Measured properties

## Sc2CrC3 (Pbam, 24 atoms per cell, diffraction)
Experimental results
unit-cell volume: 268.1 Å³, or 11.17 Å³ per atom